DFT results

formula; space group; system; experiment; method; remark; result
Cr2 S4 V1; Cm; T = 300 K; -; r2SCAN; -; "phonon thermal conductivity in the a direction inside one 100 nm grain 5.5 W/mK; b-axis lattice thermal conductivity of a single 100 nm grain 8.1 W/mK; c-axis lattice thermal conductivity of a single 100 nm grain 5.9 W/mK"
Bi2 Ge3 Te6; R3m; under uniaxial strain of +0.75% in the [11-20] direction; unstrained Bi2 Ge3 Te6 (R3m): volume 28.37 Å³/atom (diffraction); r2SCAN+rVV10; -; atomic volume 30.6 Å3/atom
Co3 Fe2 Mn1; P4/mmm; -; -; revTPSS; -; ΔEf -0.10 eV/atom
Al1 Pd1 Y1; Pbcm; -; -; r2SCAN; -; ΔEf -0.88 eV/atom
Fe3 Pt1 Rh12; P4/mmm; -; -; r2SCAN; -; ΔEf -0.08 eV/atom
a-HfO2 with a TcZr overlayer; -; -; -; r2SCAN with HSE06 band edges; "a learned potential made the glass; doubtful"; Schottky barrier to the valence band 4.263 eV
NbRh4Pt4; I4/mmm; -; -; r2SCAN; -; "ωp 5.38 eV; root-mean-square Fermi velocity 4.49 ×10⁵ m/s; product of electrical resistivity ρ and carrier mean free path λ 8.05 ×10⁻¹⁶ Ω m²; lowest plasma frequency ωp 5.35 eV; ħω_p (max) 5.45 eV; ρ0λ along the best axis 7.65 ×10⁻¹⁶ Ω m²"
Co1 Ge1 Hf1; Pnma; -; -; r2SCAN; -; crystal density 11.4 g/cm³
Cs3 F9 Hg2 K1; P-3m1; -; -; HSE06; -; calculated band gap in one spin channel 4.50 eV
Ca2 Co1 O6 W1(010) slab; P21/c; top layer O, then O; -; r2SCAN+U; -; "occupied surface-state level above the bulk VBM 0.18 eV; directionally averaged tensile surface stress 0.3 N/m"
TiTa2Mo3; P4/mmm; -; -; r2SCAN; -; "unit-cell parameter a 3.201 angstrom; lattice constant c 9.576 angstrom; crystal density 11.81 g/cm³; average distance from each atom to its closest neighbor 2.766 angstrom"
VO(SO4)·6H2O; P-1; -; -; r2SCAN+U+rVV10 shifted to the HSE06 gap; -; "index of refraction at 40° to the b-axis for a wavelength of 589 nm 1.52; principal refractive index at 589 nm (28° from a) 1.54; principal index of refraction at λ = 589 nm with vibration direction 37° from c 1.67"
Ag2 F7 Fe1 Ni1; Imma; -; -; HSE06; -; "high-frequency dielectric constant 2.70; real part of the refractive index 1.64; birefringence magnitude 0.029; optical reflectivity at photon energies below Eg 0.059; αel 12.5 Å³ per formula unit"
Ge1 Ni1 Zr2; P21/m; -; -; r2SCAN+rVV10; -; DOS near EF (about ±0.2 eV) 0.831 states/eV per atom
ordered ZnTe0.8S0.2; Imm2; T = 300 K; -; r2SCAN+rVV10; -; "median free path of the heat carriers 190 nm; v_median of heat-carrying phonons 1.9 km s⁻¹; median relaxation time τ of the heat carriers 89 ps"
ordered ZnTe0.5Se0.5; P-4m2; vacant Te site, at the defect's most favorable μ limit; -; r2SCAN+rVV10 with HSE06 band edges; -; "E_f(q = +2, EF = E_VBM) 0.45 eV; E_f(q = +1, EF = E_VBM) 1.66 eV; E_f(q = 0, EF = E_VBM) 2.03 eV; E_f(q = -1, EF = E_VBM) 3.73 eV; E_f(q = -2, EF = E_VBM) 5.04 eV"